Sc2Mg5Zr [Amm2] by r2SCAN → d(log moment)/d(log volume) 2.61, B 52.8 GPa
SmCo2Ge2 [I4/mmm] by r2SCAN (remark: 4f moments left out) → d(log moment)/d(log volume) 2.90, B 117 GPa
CrMn2SbN [P4/mmm] by r2SCAN → d(log moment)/d(log volume) 0.65, B 91.3 GPa
AlTi4S8 [F-43m] by r2SCAN → d(log moment)/d(log volume) 1.05, B 70.9 GPa
NiTe2 [Pa-3] by r2SCAN → d(log moment)/d(log volume) 4.20, B 49.6 GPa; vs measured: NiTe2 (P-3m1): bulk modulus = 53.3 GPa (synchrotron powder XRD at room temperature)
FeCuSb2 [P-3m1] by r2SCAN → d(log moment)/d(log volume) 1.12, B 81.9 GPa
MnPd6Cu [P4/mmm] by r2SCAN → d(log moment)/d(log volume) 0.30, B 169 GPa
BaIr3Zn2 [P6/mmm] by r2SCAN → d(log moment)/d(log volume) 1.74, B 149 GPa